| Formula | Symmetry | Case | measured | Functional | Remark | Result |
|---|---|---|---|---|---|---|
| Tb3Nb2B10 | P6/mmm | - | - | DFT (PBE) | 4f levels left out | calculated band gap 0.0 eV |
| rock-salt ScBi | Fm-3m | - | - | DFT (PBEsol) | - | elastic constant C44 21.39 GPa; Poisson's ratio (Hill average) 0.279; longitudinal speed of sound in a polycrystal 3.702 km/s; transverse speed of sound in a polycrystal 2.050 km/s; elastic Debye temperature 228.9 K |
| Cs₂AgCuBr₅ | P4/mmm, no. 123 | - | - | r2SCAN+rVV10 | - | formation energy -1.2 eV/atom |
| KPt₂Po₃ | R-3m, no. 166 | - | - | r2SCAN+rVV10 | - | volume 31 Å³/atom |
| KTlF₄ | I4₁/amd, no. 141 | - | - | HSE06 hybrid DFT | - | calculated least direct gap 3.63 eV |
| half-Heusler HfNiSn | F-43m | +2.4% biaxial strain in the (001) plane | - | HSE06 hybrid DFT | - | calculated smallest direct gap 1.321 eV |
| NaHgAs | Cmcm | - | - | r2SCAN+rVV10 | - | formation energy -0.3 eV/atom |
| Cs₄Cl₅ | Cmmm, no. 65 | - | - | DFT (PBE) | - | density 2.68 g/cm³; energy above competing phases 18 meV/atom; cohesive energy 2.90 eV/atom |
| K₂VO₂(AsO₄) | P1, no. 1 | - | - | r2SCAN+rVV10 | - | density 3.23 g/cm³; energy above competing phases 21 meV/atom; cohesive energy 4.81 eV/atom |
| GaSe doped with zinc (10^17.9 cm⁻³) and tellurium (10^20.7 cm⁻³) at a growth temperature of 900 °C and an anion share of 0.7 | - | - | - | VASP (PBEsol with hybrid band edges) | - | log10 of the holes per cm³ 14.92; supersaturation -0.255 eV |
| silicon arsenide | R3m, no. 160 | - | SiAs (C2/m): band gap 1.45 eV (powder, diffuse reflectance) | r2SCAN meta-GGA | - | calculated band gap 0.9 eV |
| CrSO4·H2O | C2/c | - | - | DFT (PBE) | - | largest atomic moment 3.11 μB; magnetisation 0.00 T; lead of parallel spins over the best other order -8.9 meV per magnetic atom |
| Ti₂SiAs₃ | P-4m2, no. 115 | - | - | DFT (PBE) | - | volume 16 Å³/atom |
| boron nitride | Fmm2, no. 42 | (010) biaxial strain, ε = +1% | unstrained BN (4-coordinate): bulk modulus 369 GPa | rev-vdW-DF2 | - | bulk modulus 125 GPa |
| PdTl | P6/mmm, no. 191 | wavelength: 633, thickness: 10 | - | PBEsol, for the best-conducting or the mean polarisation | - | energy of the lowest plasmon for the best-conducting or the mean polarisation 10.36 eV |
| CaMo₂Al₄ | I4/mmm, no. 139 | - | - | r2SCAN meta-GGA | - | density 4.64 g/cm³; states at Fermi level 0.54 per eV per atom |
| KScS₂ | R-3m, no. 166 | - | - | r2SCAN meta-GGA | - | density 2.67 g/cm³; cohesive energy 4.73 eV/atom |
| HfSSe | P3m1, no. 156 | two-dimensional (2D) nanosheet, 1-layer slab | - | PET-OMat-S+D3(BJ) (machine-learned potential) | - | cleavage energy 0.4 J/m2 |
| D022 NbPd3 | I4/mmm | - | - | WC | - | density of states within about 0.2 eV of the Fermi level 0.468 states/eV per atom; mean Fermi velocity 4.559 10⁵ m/s |
| DySc(BO₃)₂ | C2, no. 5 | - | - | HSE06 hybrid DFT | 4f levels left out | calculated least direct gap 6.66 eV |
| GaAl₃Sb₂As₂ | P-4m2, no. 115 | - | - | GW (G0W0@PBE) | - | calculated smallest direct gap 1.460 eV |
| Na₅LiBi₂ | P-6m2, no. 187 | - | - | r2SCAN+rVV10 | - | density 3.91 g/cm³; energy above competing phases 12 meV/atom; cohesive energy 2.06 eV/atom |
| YTl | Pm-3m, no. 221 | at the lattice parameters of MgTl | - | DFT (PBE) | - | density of states within about 0.2 eV of the Fermi level 0.661 states/eV per atom; mean Fermi velocity 3.613 10⁵ m/s |
| bromellite (beryllium oxide) | - | under 3 GPa pressure | - | WC | - | hole mass (harmonic mean over directions) 0.897 m_e |
| zinc-blende aluminum arsenide | F-43m, no. 216 | under uniaxial strain of +1% in the [001] direction | unstrained AlAs (F-43m): volume 22.67 Å³/atom (diffraction) | GFN1-xTB (tight binding) | - | volume 22 Å³/atom |
| alpha-quartz silica | P3₁21, no. 152 | under uniaxial strain of +2.4% in the [0001] direction | unstrained SiO2 (P42/mnm): optical gap 8.75 eV (single crystal, 290 K, optical absorption threshold) | mBJ | - | calculated smallest direct gap 8.576 eV |
| B1 cadmium oxide | - | - | highest zone-centre phonon 262 cm⁻¹ (rocksalt, infrared measurements) | DFT (PBEsol) | without LO-TO splitting | highest zone-center phonon 259 cm-1 |
| NaLaTe₂ | R-3m, no. 166 | - | - | HSE06 hybrid DFT | - | calculated least direct gap 2.85 eV |
| NaLa₃Fe₂O₉ | P3c1, no. 158 | - | - | r2SCAN+U | - | formation energy -2.7 eV/atom |
| Sc₃RhC₄ | Immm, no. 71 | - | - | r2SCAN meta-GGA | - | density 5.12 g/cm³; energy above competing phases -23 meV/atom; cohesive energy 6.61 eV/atom; states at Fermi level 0.31 per eV per atom |
| LaSbAs | Cmce, no. 64 | - | - | r2SCAN+rVV10 | - | density 6.75 g/cm³; energy above competing phases 37 meV/atom; cohesive energy 4.55 eV/atom; states at Fermi level 0.19 per eV per atom |
| YbMoO₄Cl | C2/m, no. 12 | - | - | r2SCAN meta-GGA | - | formation energy -2.5 eV/atom |